Computed values

Formula, Space group, measured, Theory, Result
Al1 Ru4 Ti3, R-3m, -, DFT (r2SCAN), energy above hull (E_hull) 7 meV/atom; atomization energy per atom 6.21 eV per atom; total DOS at the Fermi energy 0.50 per eV per atom; unenhanced Sommerfeld coefficient γ 9.36 mJ/(mol K²); crystal density 8.45 g cm⁻³
Ge1 La2 Ni2, Immm, -, DFT (r2SCAN), energy above hull (E_hull) 54 meV/atom; atomization energy per atom 4.75 eV per atom; total DOS at the Fermi energy 0.35 per eV per atom; unenhanced Sommerfeld coefficient γ 4.15 mJ/(mol K²); crystal density 7.69 g cm⁻³
GdVB4, Pbam, -, DFT (r2SCAN), energy above hull (E_hull) 7 meV/atom; atomization energy per atom 6.30 eV per atom; total DOS at the Fermi energy 0.21 per eV per atom; unenhanced Sommerfeld coefficient γ 2.94 mJ/(mol K²); crystal density 6.85 g cm⁻³
Cu2 In1 Ti1, P6_3/mmc, -, DFT (r2SCAN), energy above hull (E_hull) 48 meV/atom; atomization energy per atom 3.83 eV per atom; total DOS at the Fermi energy 0.40 per eV per atom; unenhanced Sommerfeld coefficient γ 3.80 mJ/(mol K²); crystal density 7.80 g cm⁻³
Nb2 Pd1 Pt3, Pmm2, -, DFT (r2SCAN), energy above hull (E_hull) 11 meV/atom; atomization energy per atom 6.37 eV per atom; total DOS at the Fermi energy 0.57 per eV per atom; unenhanced Sommerfeld coefficient γ 8.04 mJ/(mol K²); crystal density 15.41 g cm⁻³; formation energy with SOC -0.685 eV per atom
As2 Ca1 Pd4, P4_2/mnm, -, DFT (r2SCAN), energy above hull (E_hull) 0.0 meV/atom; atomization energy per atom 4.16 eV per atom; total DOS at the Fermi energy 0.47 per eV per atom; unenhanced Sommerfeld coefficient γ 7.77 mJ/(mol K²); crystal density 8.43 g cm⁻³
As2 Hf2 Ni1, P6_3/mmc, -, DFT (r2SCAN), energy above hull (E_hull) 11 meV/atom; atomization energy per atom 5.59 eV per atom; total DOS at the Fermi energy 0.13 per eV per atom; unenhanced Sommerfeld coefficient γ 1.50 mJ/(mol K²); crystal density 11.05 g cm⁻³; formation energy with SOC -0.968 eV per atom
Ag1 Au2 Ba6 Rh1, R3, -, DFT (r2SCAN), energy above hull (E_hull) 39 meV/atom; atomization energy per atom 3.16 eV per atom; total DOS at the Fermi energy 0.55 per eV per atom; unenhanced Sommerfeld coefficient γ 12.9 mJ/(mol K²); crystal density 5.57 g cm⁻³; formation energy with SOC -0.416 eV per atom
Sc3Cu2In, P4/mmm, -, DFT (r2SCAN), energy above hull (E_hull) 21 meV/atom; atomization energy per atom 4.07 eV per atom; total DOS at the Fermi energy 0.65 per eV per atom; unenhanced Sommerfeld coefficient γ 9.24 mJ/(mol K²); crystal density 5.56 g cm⁻³
HfTaSe4, C2/m, -, r²SCAN+rVV10, energy above hull (E_hull) 44 meV/atom; atomization energy per atom 5.50 eV per atom; total DOS at the Fermi energy 0.34 per eV per atom; unenhanced Sommerfeld coefficient γ 4.80 mJ/(mol K²); crystal density 7.96 g cm⁻³; formation energy with SOC -1.195 eV per atom
Mg2 Pd1 Pt1, I4/mmm, -, DFT (r2SCAN), energy above hull (E_hull) 0.0 meV/atom; atomization energy per atom 4.13 eV per atom; total DOS at the Fermi energy 0.23 per eV per atom; unenhanced Sommerfeld coefficient γ 2.12 mJ/(mol K²); crystal density 9.35 g cm⁻³; formation energy with SOC -0.805 eV per atom
C3 Ca4 S1, P1, -, DFT (r2SCAN), energy above hull (E_hull) 100 meV/atom; atomization energy per atom 4.96 eV per atom; total DOS at the Fermi energy 0.04 per eV per atom; unenhanced Sommerfeld coefficient γ 0.72 mJ/(mol K²); crystal density 2.36 g cm⁻³
Fe3 Si4 V1, R3, -, DFT (r2SCAN), energy above hull (E_hull) 74 meV/atom; atomization energy per atom 4.94 eV per atom; total DOS at the Fermi energy 0.45 per eV per atom; unenhanced Sommerfeld coefficient γ 8.40 mJ/(mol K²); crystal density 5.93 g cm⁻³
Au12 Cr1 Cu3, P4/mmm, -, DFT (r2SCAN), energy above hull (E_hull) 23 meV/atom; atomization energy per atom 3.54 eV per atom; total DOS at the Fermi energy 0.31 per eV per atom; unenhanced Sommerfeld coefficient γ 11.7 mJ/(mol K²); crystal density 16.54 g cm⁻³; formation energy with SOC -0.040 eV per atom
Hf2ZrCo9, R-3m, -, DFT (r2SCAN), energy above hull (E_hull) 43 meV/atom; atomization energy per atom 5.27 eV per atom; total DOS at the Fermi energy 1.01 per eV per atom; unenhanced Sommerfeld coefficient γ 28.7 mJ/(mol K²); crystal density 10.28 g cm⁻³; formation energy with SOC -0.194 eV per atom
Ca1 La5 Zn3, P6_3/mcm, -, DFT (r2SCAN), energy above hull (E_hull) 59 meV/atom; atomization energy per atom 3.08 eV per atom; total DOS at the Fermi energy 1.06 per eV per atom; unenhanced Sommerfeld coefficient γ 22.50 mJ/(mol K²); crystal density 5.85 g cm⁻³
Pd1 Sc1 Zn1, I4mm, -, DFT (r2SCAN), energy above hull (E_hull) 28 meV/atom; atomization energy per atom 3.91 eV per atom; total DOS at the Fermi energy 0.37 per eV per atom; unenhanced Sommerfeld coefficient γ 2.58 mJ/(mol K²); crystal density 7.25 g cm⁻³
ZnInGa, P4/nmm, -, DFT (r2SCAN), energy above hull (E_hull) 73 meV/atom; atomization energy per atom 2.17 eV per atom; total DOS at the Fermi energy 0.34 per eV per atom; unenhanced Sommerfeld coefficient γ 2.40 mJ/(mol K²); crystal density 7.08 g cm⁻³
Al2 Au2 Ce1, P4/nmm, -, DFT (r2SCAN), energy above hull (E_hull) 0.0 meV/atom; atomization energy per atom 4.39 eV per atom; total DOS at the Fermi energy 0.55 per eV per atom; unenhanced Sommerfeld coefficient γ 6.45 mJ/(mol K²); crystal density 9.57 g cm⁻³; formation energy with SOC -0.822 eV per atom
Co2 Dy1 Si2, I4/mmm, -, DFT (r2SCAN), energy above hull (E_hull) 0.0 meV/atom; total DOS at the Fermi energy 0.43 per eV per atom; unenhanced Sommerfeld coefficient γ 5.00 mJ/(mol K²); crystal density 7.78 g cm⁻³
CeAuAl3, I4mm, "Sommerfeld coefficient 227 mJ/(mol K²) (in the antiferromagnetic state, below 1 K, by heat capacity, on a polycrystal)", DFT (r2SCAN), energy above hull (E_hull) 0.0 meV/atom; atomization energy per atom 4.31 eV per atom; total DOS at the Fermi energy 0.28 per eV per atom; unenhanced Sommerfeld coefficient γ 3.30 mJ/(mol K²); crystal density 6.82 g cm⁻³; formation energy with SOC -0.679 eV per atom
Cu3 Si1, Pm-3n, -, DFT (r2SCAN), energy above hull (E_hull) 73 meV/atom; atomization energy per atom 4.09 eV per atom; total DOS at the Fermi energy 0.35 per eV per atom; unenhanced Sommerfeld coefficient γ 3.28 mJ/(mol K²); crystal density 7.70 g cm⁻³
Mg3 Si2, P4/mbm, -, DFT (r2SCAN), energy above hull (E_hull) 125 meV/atom; atomization energy per atom 2.95 eV per atom; total DOS at the Fermi energy 0.23 per eV per atom; unenhanced Sommerfeld coefficient γ 2.70 mJ/(mol K²); crystal density 2.25 g cm⁻³
Np1 Si2, I4_1/amd, density 9.027 g/cm³ (X-ray), DFT (r2SCAN), energy above hull (E_hull) 0.0 meV/atom; atomization energy per atom 5.11 eV per atom; total DOS at the Fermi energy 0.69 per eV per atom; unenhanced Sommerfeld coefficient γ 4.89 mJ/(mol K²); crystal density 8.55 g cm⁻³; formation energy with SOC -0.518 eV per atom